Calculated properties

orthorhombic cesium calcium iodide / r²SCAN+rVV10 and r²SCAN / Fröhlich coupling constant α for electrons: 4.14 / electron polaron binding energy E_p: 72 meV / effective LO phonon energy ħω_LO: 16 meV
BaCa₂Sb₂ (barium calcium antimonide) (P3̄m1) / r²SCAN+rVV10 / E above hull: 0.0 meV/atom / E_coh per atom: 3.73 eV/atom / D_calc: 3.98 g/cm^3 / energy of formation including the spin-orbit interaction: -1.282 eV/atom
Fm3̄m CdF₂ (110)/Pca2₁ Bi₂MoO₆ (120) interface / r²SCAN+rVV10 with HSE06 band edges / valence band offset (CdF₂ relative to Bi₂MoO₆): -2.13 eV / conduction band offset (CdF₂ relative to Bi₂MoO₆): 0.0517 eV
CaFePtSi2 (I-4m2) / MACE-MPA-0 (machine-learned potential) / elastic tensor component C44: 67.71 GPa / VRH Poisson's ratio: 0.257 / longitudinal sound velocity v_l (polycrystalline): 5.441 km s⁻¹ / polycrystalline shear wave velocity: 3.111 km s⁻¹ / Debye temperature (elastic): 404.4 K
BaPb₂F₆ (barium lead fluoride) (P3̄m1) / PET-MAD corrected by r²SCAN+U, by classical dynamics / activation energy of fluorine self-diffusion in the defect-free crystal from molecular dynamics with a DFT-corrected interatomic potential: 0.27 eV / log₁₀ D*_F (800 K, perfect crystal, MD with DFT-corrected potential, value or upper limit): -4.86 cm²/s / log F-ion conductivity (or upper bound) of the defect-free crystal at 800 K: 0.25 log₁₀ of S/cm
B1 aluminum nitride, -2% [110] uniaxial strain / HSE12 / calculated lowest direct bandgap: 8.090 eV / reciprocal of the direction-averaged inverse hole effective mass: 0.557 m_0 / ΔE vs. the undeformed cell: 6.574 meV/atom / uniaxial tensile stress (negative in compression): -13.10 GPa [experimental value: AlN (F-43m): smallest direct gap 5.93 eV (film, spectroscopic ellipsometry)]
BaGaAsO (P6₃mc) / r²SCAN / elastic constant C11: 108 GPa / elastic constant C12: 45.7 GPa / elastic constant C13: 34.1 GPa / elastic constant C33: 88.4 GPa / elastic constant C44: 31.8 GPa
Cs₃B₆H₁₂Se₄Br (P6₃mc), substitutional Si on the B site, 6c position, (x, y, z) = (0.44, 0.56, 0.67) / r²SCAN with HSE06 band edges / transition level ε(+/−) measured from the VBM: 3.15 eV / transition level ε(+/−) measured down from the CBM: 2.47 eV
Zr₃MnFe₈ intermetallic (R3m) / r²SCAN / electric field gradient V_zz at Mn: 0.02 ×10²¹ V/m²
beta-CsSb (P21/c) / r²SCAN+rVV10 / avg. Bader vol. (Cs): 41.9 Å3 / avg. Bader vol. (Sb): 48.8 Å3
Mg₃Ru₂ intermetallic (P4₁32), (110) slab, top layer a half layer of Mg, then Mg, 2 Mg and 2 Ru / r²SCAN / surface relaxation Δz of the outer Mg atoms (relative to the slab center, outward positive): 0.02 Å
Ag₂MnV₂Te₆ (silver manganese vanadium telluride) (C2/m) / r²SCAN+rVV10 / per-atom electron population of the occupied Ag(4d) states: 9.9 / DOS-weighted average of E − E_F over occupied Ag 4d states: -4.22 eV / per-atom electron population of the occupied Mn(3d) states: 5.5 / DOS-weighted average of E − E_F over occupied Mn 3d states: -3.44 eV / per-atom electron population of the occupied V(3d) states: 3.8 / DOS-weighted average of E − E_F over occupied V 3d states: -1.38 eV
Al2WCl2 (I4/mmm) / r²SCAN / volume: 19.9 Å3/atom
La₅Ga₄Al intermetallic (P4/mmm) / r²SCAN / ρ × λ (worst axis): 30.2 ×10⁻¹⁶ Ω m²
LaZnGa₆ intermetallic (P4/mmm) / r²SCAN / elastic constant C11: 88.1 GPa / elastic constant C12: 74.7 GPa / elastic constant C13: 43.3 GPa / elastic constant C33: 159 GPa / elastic constant C44: 56.7 GPa / elastic constant C66: 21.4 GPa
La₅BiTe₅ (lanthanum bismuth telluride) (C2/m) / r²SCAN+rVV10 / DOS-weighted average of E − E_F over occupied Bi 6p states: -2.42 eV / per-atom electron population of the occupied Te(5s) states: 1.6 / DOS-weighted average of E − E_F over occupied Te 5s states: -11.67 eV / per-atom electron population of the occupied Te(5p) states: 4.5 / DOS-weighted average of E − E_F over occupied Te 5p states: -3.34 eV